Formula  Space group  measured  Theory  Result
cubic NH3 (ammonia)  P213  NH3 (P213): refractive index 1.438 (film, at 670 nm, 95 K, two-angle laser interferometry)  r2SCAN+rVV10 shifted to the HSE06 gap  long-wavelength limit of the optical refractive index n_∞ 1.50; optical permittivity ε_opt 2.24; 589 nm refractive index 1.51; Abbe number V_d 62; photon energy at which the direct absorption coefficient reaches 1 μm⁻¹ 6.61 eV; computed absorption onset energy minus bandgap 0.36 eV
trigonal TlYSe2O8  P-3m1  -  r2SCAN shifted to the HSE06 gap  long-wavelength limit of the optical refractive index n_∞ 1.70; optical permittivity ε_opt 2.87; 589 nm refractive index 1.72; birefringence Δn at long wavelengths 0.030; refractive-index anisotropy at 589 nm 0.031; Abbe number V_d 43
monoclinic potassium indium tungsten fluoride KIn2WF8  C2/m  -  r2SCAN+U shifted to the HSE06 gap  long-wavelength limit of the optical refractive index n_∞ 2.44; optical permittivity ε_opt 5.96; birefringence Δn at long wavelengths 1.762; refractive-index anisotropy at 589 nm 1.603
Bi2N2Se3  P-1  -  r2SCAN shifted to the HSE06 gap + SOC  long-wavelength limit of the optical refractive index n_∞ 3.84; optical permittivity ε_opt 14.8; 589 nm refractive index 3.03; birefringence Δn at long wavelengths 2.005; refractive-index anisotropy at 589 nm 0.189; photon energy at which the direct absorption coefficient reaches 1 μm⁻¹ 0.63 eV
monoclinic potassium thallium manganese oxide K4Tl3MnO8  C2/m  -  r2SCAN shifted to the HSE06 gap  long-wavelength limit of the optical refractive index n_∞ 2.05; optical permittivity ε_opt 4.21; 589 nm refractive index 2.14; birefringence Δn at long wavelengths 0.237; refractive-index anisotropy at 589 nm 0.275; photon energy at which the direct absorption coefficient reaches 1 μm⁻¹ 2.65 eV
monoclinic sodium zinc gallium chloride NaZn2GaCl6  C2/c  -  r2SCAN+rVV10 shifted to the HSE06 gap  long-wavelength limit of the optical refractive index n_∞ 1.79; optical permittivity ε_opt 3.22; 589 nm refractive index 1.84; birefringence Δn at long wavelengths 0.036; refractive-index anisotropy at 589 nm 0.040; Abbe number V_d 26
orthorhombic lanthanum magnesium indium selenide LaMgInSe3  Cmcm  -  r2SCAN+rVV10 shifted to the HSE06 gap  long-wavelength limit of the optical refractive index n_∞ 2.63; optical permittivity ε_opt 6.92; 589 nm refractive index 2.92; birefringence Δn at long wavelengths 0.135; refractive-index anisotropy at 589 nm 0.187; photon energy at which the direct absorption coefficient reaches 1 μm⁻¹ 2.62 eV
monoclinic C12H12Cl6Cu2Zr  P21/m  -  r2SCAN+rVV10 shifted to the HSE06 gap  long-wavelength limit of the optical refractive index n_∞ 1.90; optical permittivity ε_opt 3.60; 589 nm refractive index 1.98; birefringence Δn at long wavelengths 0.061; refractive-index anisotropy at 589 nm 0.103; Abbe number V_d 13
orthorhombic AlCoCu2Sr2O7  Ima2  -  r2SCAN+U shifted to the HSE06 gap  long-wavelength limit of the optical refractive index n_∞ 2.11; optical permittivity ε_opt 4.46; 589 nm refractive index 2.24; birefringence Δn at long wavelengths 0.192; refractive-index anisotropy at 589 nm 0.292; Abbe number V_d 9.9
triclinic C10H10S8  P-1  -  r2SCAN+rVV10 shifted to the HSE06 gap  long-wavelength limit of the optical refractive index n_∞ 2.01; optical permittivity ε_opt 4.05; 589 nm refractive index 2.13; birefringence Δn at long wavelengths 0.456; refractive-index anisotropy at 589 nm 0.571; photon energy at which the direct absorption coefficient reaches 1 μm⁻¹ 2.68 eV
triclinic NiP3O9  P-1  -  r2SCAN+U shifted to the HSE06 gap  long-wavelength limit of the optical refractive index n_∞ 1.90; optical permittivity ε_opt 3.63; birefringence Δn at long wavelengths 0.608; refractive-index anisotropy at 589 nm 1.438; photon energy at which the direct absorption coefficient reaches 1 μm⁻¹ 1.58 eV; computed absorption onset energy minus bandgap 0.01 eV
monoclinic potassium titanium selenide K2Ti2Se5  C2/c  -  r2SCAN+rVV10 shifted to the HSE06 gap  long-wavelength limit of the optical refractive index n_∞ 2.72; optical permittivity ε_opt 7.41; 589 nm refractive index 3.97; birefringence Δn at long wavelengths 0.197; refractive-index anisotropy at 589 nm 1.311; photon energy at which the direct absorption coefficient reaches 1 μm⁻¹ 1.95 eV